Calculated properties

At the SevenNet-l3i5 (machine-learned potential) level, hexagonal ZrNiCuAl (space group P-6m2, no. 187) (remark: without LO-TO splitting) shows an ω_max(Γ) of 317 cm⁻¹. According to DFT (r2SCAN), wurtz-stannite Ag2CdSiS4 (remark: without LO-TO splitting) has an ω_max(Γ) of 519 cm⁻¹. According to DFT (r2SCAN), BaCO3 (space group R3m) (remark: without LO-TO splitting) has an ω_max(Γ) of 1412 cm⁻¹. When BaCO3 (Pnma) is measured, the highest zone-centre phonon is 1520 cm⁻¹ (unpolarised Raman). According to DFT (PBEsol), rhombohedral Sr2AlTaO6 (space group R-3, no. 148) (remark: without LO-TO splitting) has an ω_max(Γ) of 856 cm⁻¹. According to HSE03, Ni2B (space group I4/mcm) (-1% biaxial strain in the (001) plane) (remark: without LO-TO splitting) has an ω_max(Γ) of 475 cm⁻¹. According to rVV10, trigonal SnZr3STe7 (space group P3m1, no. 156) (-3.6% isotropic strain within the (0001) plane) (remark: without LO-TO splitting) has an ω_max(Γ) of 273 cm⁻¹. According to MACE-MPA-0 (machine-learned potential), Ni7Hg (space group Fm-3m) (remark: without LO-TO splitting) has an ω_max(Γ) of 277 cm⁻¹. At the SevenNet-l3i5 (machine-learned potential) level, monoclinic FeCo2S4 (space group C2/m, no. 12) (remark: without LO-TO splitting) shows an ω_max(Γ) of 375 cm⁻¹. At the DFT (PBEsol) level, LaS2 (space group C2/m) (remark: without LO-TO splitting) shows an ω_max(Γ) of 412 cm⁻¹. At the r²SCANh level, monoclinic Mg2Si2AsP3 (space group C2, no. 5) (remark: without LO-TO splitting) shows an ω_max(Γ) of 483 cm⁻¹. According to PET-OMat-S (machine-learned potential), tetragonal In2GaSb3 (space group I-4m2, no. 119) (remark: without LO-TO splitting) has an ω_max(Γ) of 190 cm⁻¹. According to r²SCAN+rVV10, Cu2HgGeTe3S (space group Cm) (remark: without LO-TO splitting) has an ω_max(Γ) of 321 cm⁻¹. At the PET-OMAD-S (machine-learned potential) level, tetragonal Cu2IrGa (space group P4/mmm, no. 123) (remark: without LO-TO splitting) shows an ω_max(Γ) of 237 cm⁻¹. At the DFT (PBEsol) level, CsRbCaCl4 (space group I4mm) (+2.4% biaxial strain in the (001) plane, other dimensions held) (remark: without LO-TO splitting) shows an ω_max(Γ) of 244 cm⁻¹. At the DFT (r2SCAN) level, rhombohedral Cd5SSe3Te (space group R3m, no. 160) (-2.4% strain applied along the [11-20] axis) (remark: without LO-TO splitting) shows an ω_max(Γ) of 277 cm⁻¹. According to r²SCAN+U, BaLaBiNiO6 (space group P1) (remark: without LO-TO splitting) has an ω_max(Γ) of 595 cm⁻¹. According to hybrid DFT (HSE06), trigonal K2GaO2F (space group P-3m1, no. 164) (remark: without LO-TO splitting) has an ω_max(Γ) of 545 cm⁻¹. According to r²SCAN+rVV10, LiSrBi (space group Pnma) (remark: without LO-TO splitting) has an ω_max(Γ) of 325 cm⁻¹. According to r²SCAN+U+rVV10, orthorhombic TlFeBr3 (space group Pnma, no. 62) (remark: without LO-TO splitting) has an ω_max(Γ) of 227 cm⁻¹. According to BEEF-vdW, tetragonal BaAu2P4 (space group I4/mmm, no. 139) (remark: without LO-TO splitting) has an ω_max(Γ) of 421 cm⁻¹. According to DFT (PBEsol), Fe5Sn (space group P-3m1) (remark: without LO-TO splitting) has an ω_max(Γ) of 302 cm⁻¹. At the r²SCAN+rVV10 level, ZnMnCr4Te8 (space group F-43m) (remark: without LO-TO splitting) shows an ω_max(Γ) of 257 cm⁻¹. According to PET-OMat-S (machine-learned potential), LaCoGa6 (space group P4/mmm) (remark: without LO-TO splitting) has an ω_max(Γ) of 242 cm⁻¹. At the PET-OMAD-S+D3(BJ) (machine-learned potential) level, CO2 (space group R-3c) (at 3 GPa) (remark: without LO-TO splitting) shows an ω_max(Γ) of 2399 cm⁻¹. Experiment gives CO2 (alpha-CO2 (cubic), Pa-3) a highest zone-centre phonon of 2344 cm⁻¹ (film, 65 K, infrared transmission spectroscopy). At the DFT (r2SCAN) level, rhombohedral ZrTi2B6 (space group R-3m, no. 166) (in the Ti2GaB6 lattice) (remark: without LO-TO splitting) shows an ω_max(Γ) of 970 cm⁻¹. According to r²SCAN+rVV10, monoclinic Ag2TeO3 (space group C2/m, no. 12) (remark: has imaginary modes; without LO-TO splitting) has an ω_max(Γ) of 730 cm⁻¹. According to r²SCAN+rVV10, monoclinic Rb2Nb3Cl9 (space group C2/m, no. 12) (remark: without LO-TO splitting) has an ω_max(Γ) of 358 cm⁻¹. According to DFT (r2SCAN), Heusler MnCo2Ge (-4.5% isotropic strain within the (001) plane) (remark: without LO-TO splitting) has an ω_max(Γ) of 302 cm⁻¹. According to DFT (r2SCAN), orthorhombic ordered In0.6Al0.4P (space group Imm2, no. 44) (remark: without LO-TO splitting) has an ω_max(Γ) of 426 cm⁻¹. According to PET-OMat-S (machine-learned potential), rhombohedral CdGaAsSe (space group R3m, no. 160) (remark: without LO-TO splitting) has an ω_max(Γ) of 231 cm⁻¹. According to PET-MAD-S 1.6 (machine-learned potential), orthorhombic Fr8Pd4SbP3 (space group Imm2, no. 44) (remark: without LO-TO splitting) has an ω_max(Γ) of 351 cm⁻¹. At the Stillinger-Weber (force field) level, HgZn4Se4Te (space group Imm2) (remark: without LO-TO splitting) shows an ω_max(Γ) of 325 cm⁻¹.